First-principles data

compound; symmetry; system; method; remark; result; experimental value
ThCaP2; R-3m, rhombohedral; -; r2SCAN+rVV10; -; E_f -1.6 eV atom⁻¹; -
theta-Al2Cu; I4/mcm; at 6 GPa; EAM (force field); -; average volume per atom 14 Å3/atom; Al2Cu (I4/mcm) at ambient pressure: volume 14.96 Å³/atom (diffraction)
ZnCd3SSe3; R3m, rhombohedral; -; revTPSS; -; calculated minimum direct band gap 0.887 eV; -
BeLu2O4; P21/m, monoclinic; -; r2SCAN; -; "D_calc 8.12 g cm⁻³; cohesive energy 6.95 eV atom⁻¹"; -
RuRe2B2; P63/mmc, hexagonal; non-spin-polarized; r2SCAN; -; "D_calc 14.68 g cm⁻³; cohesive energy 7.02 eV atom⁻¹; Fermi-level density of states 0.42 per eV per atom"; -
Pt3Rh; Pm-3m, cubic; -; PBEsol; -; average volume per atom 15 Å3/atom; -
FeNa4O5; P4/n, tetragonal; -; r2SCAN+U; the crystal is unstable; decomposition energy per O2 released -0.29 eV per molecule; -
PdCs2Te2; Immm, orthorhombic; -; PBEsol; -; average volume per atom 37 Å3/atom; -
K2PtAs2; Cmcm; -; r2SCAN; -; calculated smallest direct gap 0.45 eV; -
Rh3LaB2; P6/mmm, hexagonal; -; PBEsol; -; "mean density of states in a window of roughly ±0.2 eV centred on EF 0.510 states/eV per atom; isotropically averaged Drude plasma energy 5.209 eV; ωp (basal plane) 3.392 eV; c-axis Drude plasma frequency 7.641 eV; direction-averaged ρλ 10.40 10⁻¹⁶ Ω m²; ab-plane ρ × λ 21.71 10⁻¹⁶ Ω m²"; -
monoclinic Ga2S3; Cc; (010) surface, 9.6 Å film; HSE06@PBE; -; calculated bandgap 3.0 eV; bulk Ga2S3 (Cc): band gap 3.2 eV
beryllium oxide (BeO); P42/mnm, tetragonal; -; Tersoff (force field); -; average volume per atom 8 Å3/atom; volume 6.97 Å³/atom (diffraction)
SnIn2; Fm-3m, cubic; -; r2SCAN; -; E_f 0.1 eV atom⁻¹; -
cubic aluminum arsenide; -; -; AM05; -; average electron effective mass 0.32 m_e; electron mass 0.71 m_e (low temperature)
NeHg2SbF6; P-1; -; r2SCAN+rVV10; -; E_f -1.8 eV atom⁻¹; -
Ba2NiGe3; P-62m; -; r2SCAN; -; magnetic moment 0.0 μ_B/atom; -
GaMgYb; P-62m, hexagonal; -; r2SCAN; -; magnetic moment 0.0 μ_B/atom; -
MoHfO5; C2/c, monoclinic; -; PBE; -; "D_calc 4.76 g cm⁻³; E_hull (compound itself excluded from the hull) 75 meV/atom; cohesive energy 6.61 eV atom⁻¹"; -
indium(III) telluride (In2Te3); R-3m, rhombohedral; ultrathin sheet, 2 ML; vdW-DF-cx; -; cleavage energy Ecl 0.4 J/m²; -
lead(II) oxide (PbO); -; ultrathin sheet, uniaxially strained in-plane by +3%, normal to a shortest lattice vector; HSE06; -; calculated bandgap 3.4 eV; -
Pd16S7; I-43m, cubic; -; a learned potential, quasi-harmonic to first order, on a structure that the potential relaxed and DFT didn't; -; "MLIP-predicted CLTE at T = 300 K, averaged over the three axes 10.2 ×10⁻⁶ K⁻¹; linear thermal expansivity α averaged over 300–1000 K with a machine-learned force field 10.8 ×10⁻⁶ K⁻¹; Grüneisen parameter γ at 300 K (MLIP) 1.93; thermal pressure coefficient at 300 K from a machine-learning potential 4.79 MPa/K; axial thermal expansivity along a at T = 300 K using a machine-learned force field 10.2 ×10⁻⁶ K⁻¹; MLIP-predicted axial thermal expansion coefficient αb at 300 K 10.2 ×10⁻⁶ K⁻¹"; -
Ni3Hf2Si4; Cmce, orthorhombic; -; r2SCAN; -; magnetic moment 0.0 μ_B/atom; -
NaCl-type scandium antimonide; -; at a pressure of 4.5 GPa; r2SCAN; -; mean density of states in a window of roughly ±0.2 eV centred on EF 0.147 states/eV per atom; -
germanium dioxide (GeO2); I41/amd, tetragonal; -; GW (G0W0 from PBE); -; calculated bandgap 4.5 eV; GeO2 (rutile, P42/mnm): band gap 4.6 eV (single crystal, spectroscopic ellipsometry)